Simulation summary

## cubic GaFeNbLi (space group No. 216)
r2SCAN meta-GGA results
bulk modulus: 126 GPa

## monoclinic CuNa₂F₄ (space group No. 14)
r²SCAN+U+rVV10 results
bulk modulus: 60 GPa
experimental value: bulk modulus 46.1 GPa (neutron powder diffraction to 5 GPa)